When Co2LaB2 (#70) (using the YCo2B2 cell parameters) is calculated with HSE12s, the calculated band gap is 0.0 eV. In the lab, unstrained Co2LaB2 (I4/mmm) shows a band gap of 0 eV (metallic, no gap).
When InLuKCsCl6 (#146) (using the CsKScInCl6 cell parameters) is calculated with hybrid DFT (HSE06), the calculated band gap is 4.2 eV.
When CaPd2P4 (I4/mmm) (on the lattice of BaPd2P4) is calculated with r2SCAN-L, the calculated band gap is 0.0 eV.
We ran hybrid DFT (HSE06) on Tl4CdPu3O12 (Im-3m) and found that its calculated band gap is 1.9 eV.